Computed values

Formula & Symmetry & System & Theory & Remark & Result & experimental value \\
\hline
Nb$_{2}$CAs MAX phase & - & - & r2SCAN+rVV10 & - & ρ$_{calc}$ 7.93 g/cm3; cohesive energy 6.86 eV atom⁻¹; DOS at E$_{F}$ 0.33 per eV per atom & density = 8.025 g/cm³ (theoretical density from lattice parameters) \\
LiAgNb2O6 & Cc & gap: HSE06, wavelength: 1310, thickness: 500 & r2SCAN+rVV10 with independent particles and HSE06's gap, at long wavelengths & - & static refractive index in the independent-particle approximation 2.31; Δn(ω→0) in the IPA 0.052 & - \\
Zn$_{2}$SSe & P$\bar{4}$m2 & -3% (001) biaxial strain & r2SCANh & - & calculated E$_{g}$^dir 2.895 eV & - \\
Ir2HgTe & P-6m2 & element: Te & PBEsol, harmonic & - & lowest Γ-point optical phonon frequency (PBEsol, negative if imaginary) 103 cm⁻¹; highest Γ-point phonon frequency without LO-TO splitting (PBEsol) 168 cm⁻¹; PBEsol frequency of the softest cell-doubling mode (negative values denote imaginary modes) 36 cm⁻¹; GGA-PBEsol frequency of the leading phonon instability (negative, 0 if absent) 0 cm⁻¹; maximum phonon frequency (PBEsol) 200 cm⁻¹; average phonon frequency (PBEsol) 118 cm⁻¹ & - \\
Ga2AsBi & R3m & - & DFT-LDA & - & DOS within ~0.2 eV of E$_{F}$ 0.113 states/eV per atom & - \\
SrS2 & I4/mcm & - & r2SCAN, quasi-harmonic to first order & - & average linear CTE at 300 K (r2SCAN) 14.5 ppm/°C; linear thermal expansivity α averaged from 300 K to 1000 K using the r2SCAN meta-GGA 15.2 ppm/°C; mode-averaged Grüneisen parameter at 300 K calculated with the r²SCAN functional 1.42 & - \\
Na$_{5}$Sb$_{2}$H & R3m & - & r²SCAN & - & ρ$_{calc}$ 2.82 g/cm3; cohesive energy 2.04 eV atom⁻¹ & - \\
LaNb3WO12 & Pm & - & r²SCAN & - & net magnetization 0.0 μ_B/atom & - \\
Ti$_{4}$CuH$_{5}$ & I$\bar{4}$m2 & - & r²SCAN & - & ΔE$_{f}$ -0.4 eV atom⁻¹ & - \\
HgC$_{2}$H$_{6}$ & P2$_{1}$/c & - & r2SCAN+D4 & - & ΔE$_{f}$ 0.0 eV atom⁻¹ & - \\
ScCoBe & Cmcm & - & r²SCAN & - & maximum magnetic moment on an individual atom 1.37 Bohr magnetons; volume magnetization μ$_{0M}$ 0.30 T; magnitude of the spin polarization at the Fermi level 2 %; energy advantage of parallel spin alignment over the best alternative arrangement 20 meV per magnetic atom & - \\
WSeS (tungsten sulfoselenide) & P$\bar{3}$m1 & neutral missing S atom (site 1 of 2), 36-atom supercell, referenced to the pure elements & PET-MAD-S 1.6 (machine-learned potential) & doubtful: it includes the strain energy of another functional's geometry & formation energy E$_{f}$ 3.5 eV & - \\
rhabdophane-type lanthanum phosphate & - & - & HSE & - & calculated E$_{gap}$ 7.0 eV & LaPO4 (P21/c): band gap = 8.7 eV \\
CsCdScTe3 & Cmcm & - & r²SCAN & - & electronic dielectric constant 7.01 & - \\
Sm$_{7}$Tl$_{6}$Si$_{2}$ & Cmmm & - & r²SCAN & - & ρ$_{calc}$ 9.65 g/cm3; ΔE vs. competing phases 25 meV per atom; DOS at E$_{F}$ 0.48 per eV per atom & - \\
BN (boron nitride) & Fmm2 & +1.5% (010) biaxial strain & rev-vdW-DF2 & - & K$_{0}$ 119 GPa & BN (F-43m): bulk modulus = 377 GPa (synchrotron powder diffraction in a diamond anvil cell to 66 GPa) \\